compound & space group & functional & cell volume per atom [Å³/atom] & measured \\
\hline
MnFeSiO$_4$ & No. 62 & r2SCAN+U & 11.4 & - \\
Sc2(SO4)3 & R-3c & r²SCAN & 14.8 & volume = 14.46 Å³/atom (diffraction) \\